Compound & Symmetry & System & Method & Remark & Result & lab value \\
\hline
K2LiCaAg & P4/nmm & - & r²SCAN & - & total magnetic moment per atom 0.00 μ_B/atom & - \\
NiGaO(PO4) & C2/c & - & r²SCAN & - & maximum on-site magnetic moment 1.67 μ_B; saturation magnetisation μ_0M_s 0.00 T; magnetic energy difference ΔE = E_other − EFM (lowest-energy other order) -1 meV per magnetic atom & - \\
A15 Cr3Pt & - & - & r²SCAN & - & DOS within ~0.4 eV of EF 1.317 states/eV per atom & - \\
orthorhombic Sc2InGaN4 & #65 & - & HSE06 & - & computed energy gap 1.54 eV & - \\
fluorite-type LuH2 & Fm-3m & - & r²SCAN & - & minimum over directions of the r2SCAN phonon-limited resistivity ρ at room temperature 13.62 μΩ-cm & - \\
wurtzite BeTe & - & - & GLLB-SC & - & computed energy gap 3.35 eV & BeTe (zincblende, F-43m): band gap 2.7 eV \\
rhombohedral WNi & #166 & - & EAM (force field) & doubtful: the cell is unstable against strain in DFT & bulk modulus B 136 GPa & - \\
α-Ta & - & - & r²SCAN & - & DOS within ~0.2 eV of EF 1.252 states/eV per atom; average band velocity magnitude at EF 6.193 10⁵ m/s; unscreened plasma energy averaged over polarisation directions 8.869 eV; directionally averaged resistivity–mean free path product 4.319 10⁻¹⁶ Ω m² & plasma energy 7.2 eV (295 K, Drude fit) \\
monoclinic Tl3AsSe2S (0 1 0) & #8 & 4.8 Å thick & r²SCAN & - & surface energy 0.23 J m⁻² & - \\
monoclinic Mn4F15 & #5 & - & r²SCAN+rVV10 & the magnetic order is undecided & total magnetic moment per atom 0.68 μ_B/atom & - \\
cubic Pd3Ga4Sn3 (1 1 0) & #229 & alt. termination & r²SCAN+rVV10 & - & surface energy 0.85 J m⁻² & - \\
orthorhombic LiBi3O4I2 & #63 & - & r²SCAN+rVV10 & - & volumetric mass density 7.68 g/cc; formation energy with respect to competing phases -40 meV atom⁻¹; cohesive energy 3.72 eV/atom & - \\
orthorhombic Cu3NbPdS4 & #23 & - & r²SCAN+rVV10 & - & volumetric mass density 5.39 g/cc; formation energy with respect to competing phases 92 meV atom⁻¹; cohesive energy 4.54 eV/atom & - \\
monoclinic V2IBr3 & #7 & - & r²SCAN & - & volumetric mass density 4.87 g/cc; cohesive energy 3.52 eV/atom & - \\
tetragonal LaMnGeO & #129 & - & r²SCAN & the magnetic order is undecided & total magnetic moment per atom 0.85 μ_B/atom & - \\
rhombohedral Ac2IrHg & #160 & - & r²SCAN & - & volume 32.7 A^3/atom & - \\
orthorhombic YPtZn & #62 & - & r²SCAN+rVV10 & - & total magnetic moment per atom 0.00 μ_B/atom & - \\
trigonal SrMg2Sb2 & #164 & - & PBEsol & without LO-TO splitting & maximum zone-center phonon frequency (no LO-TO splitting) 238 1/cm & - \\
monoclinic CsLiWO4 & #9 & - & r²SCAN & - & self-trapped hole (STH) binding energy 0.69 eV; self-trapped hole level depth 1.69 eV & - \\
tetragonal PtCu2Zn5 & #139 & - & r²SCAN & - & volumetric mass density 10.20 g/cc; cohesive energy 2.86 eV/atom; electronic DOS g(EF) 0.249 per eV per atom & - \\
UMgPt2 & Fm-3m & - & r²SCAN & - & computed energy gap 0.00 eV & - \\
rhombohedral MgCaO2 & #166 & - & LDA & - & conduction-band effective mass 0.68 m0 & - \\
orthorhombic CsLi2Cl3 & #36 & - & r²SCAN+rVV10 & - & volumetric mass density 2.78 g/cc; formation energy with respect to competing phases 0 meV atom⁻¹; cohesive energy 3.52 eV/atom & - \\
orthorhombic Cs2NiSb2 & #74 & - & r²SCAN & - & total magnetic moment per atom 0.00 μ_B/atom & - \\